{"compound": "Ca2MgPt4Ge3", "space_group": "P-4m2", "system": "-2% biaxial strain in the (110) plane", "method": "DFT (r2SCAN)", "remark": "doubtful", "E_strained − E_unstrained [meV per atom]": -0.119}
{"compound": "AsMn₃", "space_group": "No. 182", "method": "DFT (r2SCAN)", "remark": "not the ground state", "net spin moment [μB per atom]": 3.07}
{"compound": "NiPt₂Se₆", "space_group": "No. 12", "method": "r²SCAN+rVV10", "bare plasma frequency ωpl [eV]": 0.72, "√⟨v_F²⟩ [×10⁵ m/s]": 1.99, "electrical resistivity times electron MFP [×10⁻¹⁶ Ω m²]": 202, "lowest plasma frequency ωp [eV]": 0.65, "max. plasma freq. [eV]": 0.81, "product of resistivity and electron mean free path along the most favourable axis [×10⁻¹⁶ Ω m²]": 151}
{"compound": "silane (SiH₄)", "space_group": "No. 217", "system": "-2.4% equibiaxial strain in (111), other strain components zero", "method": "HSE06+BSE", "binding energy of the lowest Q = 0 exciton [eV]": 1.839, "first bright exciton energy EX [eV]": 6.391, "refractive index n at 589 nm with electron-hole interaction": 1.750}
{"compound": "double perovskite La₂LiO₆Ta", "system": "at T = 300 K", "method": "DFT (r2SCAN)", "a-axis κph within one 100 nm crystallite [W m-1 K-1]": 1.9, "phonon thermal conductivity in the b direction inside one 100 nm grain [W m-1 K-1]": 1.5, "c-axis κph within one 100 nm crystallite [W m-1 K-1]": 1.9}
{"compound": "Ca3Y2UAs6", "space_group": "C2/m", "method": "r²SCAN+rVV10", "effective mass of electrons [m_0]": 16.00}
{"compound": "B1 cesium fluoride", "system": "(210) surface plane, CsF termination above CsF, from the bulk band edges", "method": "DFT (r2SCAN)", "E_vac − E_CBM [eV]": -0.37}
{"compound": "Br₆LiNb", "space_group": "No. 148", "method": "r²SCAN+rVV10", "shortest Nb–Br bond length [Å]": 2.53, "shortest Li–Br bond length [Å]": 2.72}
{"compound": "Mg2Pd2Ga", "space_group": "C2/c", "method": "DFT (r2SCAN)", "average net Bader charge per Mg atom [e]": 1.57, "average net Bader charge per Pd atom [e]": -1.50, "average net Bader charge per Ga atom [e]": -0.14}
{"compound": "PtRu₂Sc₄Sn", "space_group": "No. 166", "method": "DFT (r2SCAN)", "unscreened free-electron (Drude) plasma energy [eV]": 3.55, "minimum Drude plasma frequency over polarization directions [eV]": 3.48, "energy of the lowest plasmon mode [eV]": 13.43, "solar absorptance αs (opaque) [%]": 42, "luminous transmittance T_lum for a 10 nm thin film [%]": 38, "spectral width of the indefinite-permittivity range [eV]": 0.00}
{"compound": "GaIr₂Zn₂", "space_group": "No. 127", "method": "DFT (r2SCAN)", "average net Bader charge per Ir atom [e]": -0.86, "average net Bader charge per Zn atom [e]": 0.54, "average net Bader charge per Ga atom [e]": 0.63}
{"compound": "CuPt₂Zn", "space_group": "No. 119", "method": "DFT-PBEsol", "N(E) within ~0.2 eV of EF [states/eV per atom]": 0.640, "mean Fermi velocity ⟨vF⟩ [10⁵ m/s]": 4.147, "Voigt–Reuss–Hill shear modulus [GPa]": 43.86, "E_VRH [GPa]": 123.0, "elastic stiffness coefficient c11 [GPa]": 234.4, "elastic stiffness coefficient c12 [GPa]": 195.2}
{"compound": "CuGe₂RhY", "space_group": "No. 119", "method": "DFT (r2SCAN)", "shear modulus [GPa]": 45.4, "modulus of elasticity [GPa]": 122, "Poisson's coefficient ν": 0.34, "ρ_calc [g/cc]": 7.75, "B [GPa]": 125, "universal anisotropy index (5G_V/GR + KV/KR − 6)": 0.32}
{"compound": "amorphous Ge22S78", "method": "r²SCAN+D3", "remark": "a learned potential made the glass", "energy of formation (E_form) [eV per atom]": -0.171}
{"compound": "NiSi₆₄", "space_group": "No. 215", "method": "r²SCAN+SOC", "remark": "The undoped crystal's own electrons and holes change the coefficient by 10 μV/K or more up to 10¹⁸ per cm³ at 600 K and up to 10¹⁹ at 900 K, and the second set's often at heavier doping and lower temperature too. Those values, of which some even have their sign reversed, hang on the gap, and on giving electrons and holes the same relaxation time. HSE06 gives these bands a gap of 0.98 eV", "thermoelectric power of the undoped crystal at room temperature with density-of-states scattering [uV/K]": -822, "thermoelectric power of the undoped crystal at 600 K with density-of-states scattering [uV/K]": -393, "thermoelectric power of the undoped crystal at 900 K with density-of-states scattering [uV/K]": -263}
{"compound": "Li2SnGeBr6", "space_group": "R3", "method": "r²SCAN+rVV10", "energy separation ΔE to the next valence band [eV]": 0.39}
{"compound": "carbon (C)", "space_group": "No. 227", "system": "Na in an interstitial position", "method": "r²SCAN with HSE06 band edges", "remark": "further charges may be stable", "ZPL (h⁺ capture at q = 0) [eV]": 3.81, "relaxation energy for hole capture in charge state 0 [eV]": 1.16, "average phonon energy for hole capture in charge state 0 [meV]": 61, "lower bound to the Huang-Rhys S factor for hole capture at a centre in charge state 0": 19.0, "classical barrier for nonradiative hole capture in charge state 0 [eV]": 1.52, "Eem (radiative h⁺ capture, initial charge 0) [eV]": 2.65}
{"compound": "Cd3ZnS4", "space_group": "Amm2", "method": "hybrid DFT (HSE06)", "calculated minimum vertical band gap [eV]": 2.287}
{"compound": "AsCrNi₅", "space_group": "No. 123", "method": "DFT (r2SCAN)", "unscreened free-electron (Drude) plasma energy [eV]": 3.14, "minimum Drude plasma frequency over polarization directions [eV]": 3.08, "energy of the lowest plasmon mode [eV]": 13.86, "Q_LSP (−ε′/ε″) at 633 nm": 0.26, "solar absorptance αs (opaque) [%]": 37, "luminous transmittance T_lum for a 10 nm thin film [%]": 18}
{"compound": "indium monosulfide (InS)", "space_group": "No. 58", "system": "(100) in-plane biaxial strain of -3.6%", "method": "hybrid DFT (HSE06)", "remark": "doubtful: the result may owe much to the strain of another method's geometry", "calculated minimum vertical band gap [eV]": 2.829, "expt.": "unstrained InS (orthorhombic, Pnnm): smallest direct gap = 2.58 eV (single crystal, 10 K, optical absorption)"}
{"compound": "ZrB₁₂–6H-SiC (0001) interface", "method": "r²SCAN with HSE06 band edges", "remark": "this method failed its lab check", "Schottky barrier to the conduction band [eV]": 0.38, "Schottky barrier to the valence band [eV]": 2.53}
{"compound": "amorphous aluminum yttrium oxide (Al₀.₆₉Y₀.₃₁O₁.₅)", "method": "DFT (r2SCAN)", "remark": "a learned potential made the glass", "DC dielectric constant": 12.708}
{"compound": "Fe₃Mn₂", "space_group": "No. 12", "method": "hybrid DFT (HSE06)", "calculated band gap [eV]": 0.00}
{"compound": "ordered LiMg₁.₅Cd₀.₅Au", "space_group": "No. 115", "method": "DFT (r2SCAN)", "position of the reflectivity dip [nm]": 460, "dip reflectance [%]": 17}
{"compound": "Ta3Nb2O11F2", "space_group": "Amm2", "method": "r²SCAN+D4", "mean atomic volume [Å^3/atom]": 13.2}
{"compound": "Cr₃GaTe₈", "space_group": "No. 166", "method": "r²SCAN+rVV10", "net spin moment [μB per atom]": 0.00}
{"compound": "AsNdPd", "space_group": "No. 194", "system": "electrons", "method": "hybrid DFT (HSE06)", "maximum S²σ/τ at room temperature [×10¹⁰ W/(m K² s)]": 5.0, "maximum S²σ/τ at 600 K [×10¹⁰ W/(m K² s)]": 16, "maximum S²σ/τ at 900 K [×10¹⁰ W/(m K² s)]": 21}
{"compound": "HfNiSb", "space_group": "No. 216", "method": "DFT (r2SCAN)", "imaginary part of the dielectric constant due to interband transitions at 3 eV": 15, "imaginary part of the dielectric constant due to interband transitions at 5 eV": 13}
{"compound": "Ga₂Se₂Te", "space_group": "No. 9", "method": "r²SCAN+rVV10", "dE_g/dP [meV/GPa]": 61.6, "calculated dE_g/d ln V [eV]": -2.03, "calculated direct-gap volume deformation potential aV [eV]": -2.03, "B [GPa]": 33.0}
{"compound": "Cu₆MgO₈", "space_group": "No. 225", "system": "neutral Mg self-interstitial, 30-atom simulation cell", "method": "DFT-PBEsol", "N(E) within ~0.4 eV of EF [states/eV per atom]": 0.418}
{"compound": "germanium diselenide (GeSe₂)", "space_group": "No. 122", "method": "DFT (r2SCAN)", "incompressibility [GPa]": 20}
{"compound": "silicon tetrachloride (SiCl₄)", "space_group": "No. 121", "system": "constrained to the SiBr₄ lattice", "method": "r²SCAN+D3(BJ)", "lowest Γ-point phonon frequency excluding acoustic modes (imaginary reported as negative) [cm^-1]": 31.42}